Calculated properties

RbIrCdIn2 in P4/mmm | DFT (r2SCAN) | electric field gradient Vzz at Rb 0.30 ×10²¹ V/m² | ηQ(Rb) 0.00 | absolute value of the nuclear quadrupole coupling constant of rubidium 0.981 MHz | highest Rb NQR frequency 0.490 MHz | electric field gradient Vzz at Cd -32.2 ×10²¹ V/m² | ηQ(Cd) 0.00
CrSb2 in Pnnm, (110) surface, ending in Sb over Sb and 2 Cr | DFT (r2SCAN) | specific surface energy 1.05 J/m2
zinc blende magnesium telluride | r2SCAN with the gap of HSE06, with independent particles | k (film, λ = 365 nm) 0.02 | film n at 365 nm 2.76
monoclinic KGeH in P2₁/m | hybrid DFT (HSE06) | calculated band gap 1.07 eV
trigonal elemental selenium, at 2 GPa | PBEsol+D3 | calculated lowest direct bandgap 0.558 eV; vs lab value: Se (P3221) at ambient pressure: smallest direct gap 1.95 eV (at an unstated temperature)
hexagonal Zr₅Pb₃O in P6₃/mcm | DFT (r2SCAN) | vib. free energy (50 K) 27 meV/atom | vib. free energy (100 K) 22 meV/atom | vib. free energy (200 K) 0.0 meV/atom | vib. free energy (298 K) -33 meV/atom | vib. free energy (600 K) -178 meV/atom | vib. free energy (1000 K) -430 meV/atom
monoclinic LaTiSiO₅ in C2/c | hybrid DFT (HSE06) | electronic dielectric constant 3.70 | real part of the refractive index 1.92 | linear birefringence 0.077 | normal-incidence reflectivity from ε∞ 0.100 | electronic polarisability 11.3 Å³ per formula unit
orthorhombic Pm₂Au₅ in Ibam | DFT (r2SCAN) | formation energy -0.76 eV per atom
monoclinic CsH₂BrF₈ in C2/m | r2SCAN shifted to the HSE06 gap | zero-frequency electronic refractive index 1.57 | electronic dielectric constant 2.47 | n at 589 nm 1.60 | Δn(λ → ∞) 0.037 | birefringence at 589 nm 0.037 | Abbe number Vd 24
tetragonal ZrZn₁₁ in I4₁/amd | DFT (r2SCAN) | Zr 4d contribution to N(EF) in states per eV per Zr atom 1.12 | Zn 3d contribution to N(EF) in states per eV per Zn atom 0.006
CoP in Pnma | DFT (r2SCAN) | vib. free energy (50 K) 51 meV/atom | vib. free energy (100 K) 50 meV/atom | vib. free energy (200 K) 40 meV/atom | vib. free energy (298 K) 22 meV/atom | vib. free energy (600 K) -73 meV/atom | vib. free energy (1000 K) -257 meV/atom
trigonal AcGaWO₆ in P312 | DFT (r2SCAN) | cell volume per atom 13.8 Å3/atom
tetragonal K₂Mg₂InCl₇ in I4/mmm | r2SCAN+rVV10 | effective hole mass parallel to the ab plane 0.95 m₀
hcp argon, at 4 GPa | HSE06+D3 | a-axis lattice constant 3.378 Å | c lattice constant 5.515 Å | D_calc 2.435 g/cm^3 | avg. NN distance rNN 3.377 Å | shortest Ar–neighbor distance in the first coordination shell 3.377 Å | distance from Ar to its farthest first-shell neighbor 3.378 Å; vs lab value: Ar (fcc, Fm-3m) at ambient pressure: density 1.771 g/cm³ (0 K); Ar (β, hP2, P63/mmc) at ambient pressure: a = 3.76, c = 6.141 Å (below 83.8 K)
CsKBaCdBi2 in Pmc21 | r2SCAN+rVV10 | formation energy -0.68 eV per atom
chalcopyrite zinc tin diarsenide in I-42d, (101) facet | DFT (r2SCAN) (remark: may be polar) | specific surface energy 0.80 J/m2